Simulation summary

[r²SCAN+SOC] Zr₅W in C2/m: V/N = 21.9 Å3/atom
[r2SCAN meta-GGA] monoclinic aluminium niobate: V/N = 11.8 Å3/atom
[PET-OMAD-S (machine-learned potential)] MgWO₄ (magnesium tungsten oxide) in Cmcm: V/N = 13.2 Å3/atom; vs lab value: MgWO4 (P2/c): volume = 10.98 Å³/atom (diffraction)
[r2SCAN meta-GGA] CaPtGa in P6₃/mmc: V/N = 21.1 Å3/atom; vs lab value: CaPtGa (Pnma): volume = 20.14 Å³/atom (diffraction)
[r2SCAN meta-GGA] Ca₂YCu in P4mm: V/N = 30.5 Å3/atom
[r2SCAN meta-GGA] HgSi₁₈C₁₈ in P3m1: V/N = 10.7 Å3/atom
[optPBE-vdW] NbVAu2 in P4/mmm: V/N = 16.8 Å3/atom
[DFT (PBEsol)] Cd₂WNbN₄ in P6̄m2, at p = 2.5 GPa: V/N = 11.4 Å3/atom
[r2SCAN meta-GGA] KAsTeO6 in P312: V/N = 14.7 Å3/atom
[r²SCAN+rVV10] C8H5NO in P21/c: V/N = 9.8 Å3/atom
[PET-OMat-S (machine-learned potential)] CsBiS2 in R3m: V/N = 31.3 Å3/atom
[r2SCAN meta-GGA] MoCrCoIr in Pmmm: V/N = 13.2 Å3/atom